Simulation summary

half-Heusler LiAuSb
functional: r²SCAN
calculated VBM–CBM gap: 0.00 eV

C₅H₁₁NNiO₇S in P2₁, No. 4
functional: HSE06
calculated VBM–CBM gap: 4.95 eV

KGaPbS₄ in I4̄, No. 82, cell parameters taken from KGaSnS₄
functional: SCAN
calculated VBM–CBM gap: 2.15 eV

Rb3Er3PaS8 in R-3m
functional: HSE06
remark: 4f levels left out
calculated VBM–CBM gap: 1.87 eV

In₅AlAs₄Sb₂ in Pmm2, No. 25
functional: HSE06
calculated VBM–CBM gap: 0.27 eV

RbAc₂US₆ in R3, No. 146
functional: HSE06
calculated VBM–CBM gap: 2.65 eV

HfSn7B4N4 in Cm
functional: OFR2
calculated VBM–CBM gap: 0.00 eV

MgSeO₃·2H₂O in P2₁/c, No. 14
functional: HSE06
calculated VBM–CBM gap: 6.37 eV

β-barium tetraborate
functional: HSE06
calculated VBM–CBM gap: 8.39 eV

C₄H₁₆I₄N₂O₂Sn in P2₁/c, No. 14
functional: r2SCAN+rVV10
calculated VBM–CBM gap: 1.26 eV

gallium(III) antimonide, -1.5% isotropic strain within the (110) plane
functional: r²SCAN
calculated VBM–CBM gap: 0.50 eV
experimental value: unstrained GaSb (zincblende, F-43m): band gap 0.81 eV (4 K)

MgGeB₂O₆ in C2/c, No. 15
functional: HSE06
calculated VBM–CBM gap: 5.71 eV